Calculated properties

## La<sub>3</sub>InS<sub>6</sub> (#18)
r2SCAN meta-GGA results
b-axis hole effective mass: 0.62 mₑ
hole effective mass along the a axis: 3.0 mₑ
m<sub>h</sub>* (∥ c): 3.1 mₑ

## SrIn<sub>2</sub>As<sub>2</sub>O<sub>7</sub> (#155)
r2SCAN meta-GGA results
m* of holes parallel to the (001) plane: 4.8 mₑ
m<sub>h</sub>* (∥ c): 3.1 mₑ

## KBa<sub>3</sub>TaO<sub>6</sub> (#167)
r2SCAN meta-GGA results
m* of holes parallel to the (001) plane: 7.0 mₑ
m<sub>h</sub>* (∥ c): 9.2 mₑ

## AgV3O8 (P21/m)
r2SCAN meta-GGA results
m<sub>h</sub>* (3° from a*): 3.6 mₑ
m<sub>h</sub> at 3° to [001]: 8.6 mₑ
b-axis hole effective mass: 32 mₑ

## Cu<sub>2</sub>O (#141)
r2SCAN meta-GGA results
m* of holes parallel to the (001) plane: 2.6 mₑ
m<sub>h</sub>* (∥ c): 3.0 mₑ
experiment: Cu2O (cuprite, Pn-3m): hole mass 0.575 m_e (time-resolved cyclotron resonance); Cu2O (phase not stated): hole mass 0.58 m_e (smallest effective mass)

## ZnFeI<sub>4</sub> (#82)
r²SCAN+U+rVV10 results
m* of holes parallel to the (001) plane: 2.7 mₑ
m<sub>h</sub>* (∥ c): 1.5 mₑ

## Na<sub>2</sub>CrF<sub>4</sub> (#14)
r²SCAN+U results
valence-band hole effective mass at an angle of 4° to a: 6.3 mₑ
hole effective mass m<sub>h</sub>* at 4° from the (001) normal: 22 mₑ

## Na<sub>3</sub>Sc<sub>2</sub>NpS<sub>6</sub> (#12)
r2SCAN meta-GGA results
valence-band hole effective mass at an angle of 3° to a: 3.2 mₑ
hole effective mass m<sub>h</sub>* at 3° from the (001) normal: 25 mₑ
b-axis hole effective mass: 33 mₑ

## Ra<sub>3</sub>Mn<sub>2</sub>RuO<sub>9</sub> (#160)
r²SCAN+U results
m* of holes parallel to the (001) plane: 6.8 mₑ
m<sub>h</sub>* (∥ c): 11 mₑ

## KLi<sub>2</sub>CrH<sub>6</sub> (#58)
r2SCAN meta-GGA results
hole effective mass along the a axis: 1.1 mₑ
b-axis hole effective mass: 2.0 mₑ
m<sub>h</sub>* (∥ c): 4.9 mₑ